Computed values

PBEsol+D3(BJ) gives Si substituting for P (site 2 of 2) in RbP2H3O6 [P-1] (1 in 4) a calculated width of the largest electronic gap close to EF of 4.244 eV and a calculated HOMO-LUMO energy gap ΔEHL of 0.577 eV.
PBEsol gives Vac_O^0 (site 1 of 3) in Li2FeAlO4 [Pmn21] (32-atom cell) a calculated width of the largest electronic gap close to EF of 0.564 eV and a calculated HOMO-LUMO energy gap ΔEHL of 0.000 eV.
r2SCAN gives Vac_In^0 (site 2 of 3) in In3Al5PAs7 [Pm] (32-atom cell) (remark: doubtful: the moment doesn't fit the electron count, so bands are partly filled on this k-mesh) a calculated width of the largest electronic gap close to EF of 1.226 eV and a calculated HOMO-LUMO energy gap ΔEHL of 0.000 eV.
TASK predicts that WMoSSe3 [P21/m] has a calculated width of the largest electronic gap close to EF of 1.230 eV and a calculated HOMO-LUMO energy gap ΔEHL of 1.230 eV.
HSE06 predicts that P_As^0 in Al6P2AsSb3 [P3m1] (48-atom cell) has a calculated width of the largest electronic gap close to EF of 0.867 eV and a calculated HOMO-LUMO energy gap ΔEHL of 0.867 eV.
HSE06 predicts that Sr_La (site 2 of 2) in La2YScO6 [Pm] (1 in 8) has a calculated width of the largest electronic gap close to EF of 4.972 eV, a calculated HOMO-LUMO energy gap ΔEHL of 0.000 eV, a total magnetic moment per cell of 1 μB and a maximum spin magnetic moment on a single atom of 0.179 μB.
r2SCAN+rVV10+SOC gives Ag_Pt in Hf2PtNiSi2 [R3m] (1 in 4) a calculated width of the largest electronic gap close to EF of 0.722 eV and a calculated HOMO-LUMO energy gap ΔEHL of 0.000 eV.
B3LYP predicts that Sb_S (next to 3 Ba and 3 Ca) in Ba2CaS3 [P-3m1] (1 in 12) (remark: doubtful) has a calculated width of the largest electronic gap close to EF of 1.156 eV.
PBEsol predicts that Ge_In (site 1 of 2) in CsInBr3 [R-3] (1 in 6) (remark: doubtful: the moment doesn't fit the electron count, so bands are partly filled on this k-mesh) has a calculated width of the largest electronic gap close to EF of 0.217 eV and a calculated HOMO-LUMO energy gap ΔEHL of 0.000 eV.
As measured, CdSnO3 (R-3) has a band gap of 3.07 eV (ilmenite). DD-RSH-CAM predicts that ilmenite-type CdSnO3 has a calculated width of the largest electronic gap close to EF of 4.022 eV and a calculated HOMO-LUMO energy gap ΔEHL of 4.022 eV.
vdW-DF-cx gives Ge_P in Fe2P2O7 [C2/m] (1 in 6) (remark: doubtful: the cells may differ in a second way, such as a distortion that only some of them made, so their differences needn't come from the stated change) a calculated width of the largest electronic gap close to EF of 0.676 eV and a calculated HOMO-LUMO energy gap ΔEHL of 0.000 eV.
LDA gives In substituting for Al in rhombohedral BiAlO3 [R3c] (1 in 8) a calculated width of the largest electronic gap close to EF of 2.522 eV and a calculated HOMO-LUMO energy gap ΔEHL of 2.522 eV.
HSE06 gives Vac_Mn^0 in Mn2Cr3FeO8 [R-3m] (28-atom cell) (remark: doubtful) a calculated width of the largest electronic gap close to EF of 1.251 eV.
HSE12 gives a two-dimensional structure of ordered SnS1.2Se0.8 a calculated width of the largest electronic gap close to EF of 2.039 eV and a calculated HOMO-LUMO energy gap ΔEHL of 2.039 eV.
Experimentally, ZnCN2 (I-42d) has a band gap of 4.32 eV (indirect gap). LDA predicts that ZnCN2 [I-42d] has a calculated width of the largest electronic gap close to EF of 3.456 eV and a calculated HOMO-LUMO energy gap ΔEHL of 3.456 eV.
r2SCAN+D3(BJ)-ATM predicts that Si_P in AcZnPO [P4/nmm] (1 in 8) has a calculated width of the largest electronic gap close to EF of 0.448 eV and a calculated HOMO-LUMO energy gap ΔEHL of 0.000 eV.
DSH gives InAl3P2As2 [R3m] a calculated width of the largest electronic gap close to EF of 2.197 eV and a calculated HOMO-LUMO energy gap ΔEHL of 2.197 eV.
PBEsol predicts that a neutral Y vacancy in Y2LuScO6 [P-6m2] (30-atom cell) has a calculated width of the largest electronic gap close to EF of 3.265 eV and a calculated HOMO-LUMO energy gap ΔEHL of 0.000 eV.
GW (G0W0 from r2SCAN) predicts that Te_Se (site 7 of 7) in Sn3PtSSe7 [P1] (1 in 14) (remark: doubtful) has a calculated width of the largest electronic gap close to EF of 0.656 eV and a calculated HOMO-LUMO energy gap ΔEHL of 0.656 eV.
In experiments on undoped InSe (P-6m2), the band gap is 1.31 eV (4 K, near-band-edge photoluminescence peak). vdW-DF2 predicts that Cd_Se (site 1 of 2) in epsilon-InSe [P-6m2] (1 in 16) has a calculated width of the largest electronic gap close to EF of 0.338 eV and a calculated HOMO-LUMO energy gap ΔEHL of 0.167 eV.
r2SCAN predicts that Cl_Br in CuGaBr4 [I-4] (1 in 20) has a calculated width of the largest electronic gap close to EF of 2.147 eV and a calculated HOMO-LUMO energy gap ΔEHL of 2.147 eV.
Measurements on undoped SrHfO3 (cubic perovskite, Pm-3m) find a band gap of 6.1 eV. HSE06 predicts that Au_Hf in tetragonal SrHfO3 [I4/mcm] (1 in 8) (remark: doubtful: the run may have ended in a false, metastable or unconverged electronic or spin state) has a calculated width of the largest electronic gap close to EF of 2.172 eV, a calculated HOMO-LUMO energy gap ΔEHL of 0.000 eV, a total magnetic moment per cell of 0.500 μB and a maximum spin magnetic moment on a single atom of 0.223 μB.
In the lab, LaVO4 (P21/c) shows an optical gap of 3.4 eV (roughly, from a Tauc plot that assumes an indirect gap, at room temperature, by diffuse reflectance, on a polycrystal). LDA predicts that tetragonal LaVO4 [I41/amd] has a calculated width of the largest electronic gap close to EF of 2.942 eV and a calculated HOMO-LUMO energy gap ΔEHL of 2.942 eV.
HSE06 predicts that a neutral Al vacancy (next to 4 Sb) in Al5PAsSb3 [R3m] (40-atom cell) has a calculated width of the largest electronic gap close to EF of 0.506 eV and a calculated HOMO-LUMO energy gap ΔEHL of 0.000 eV.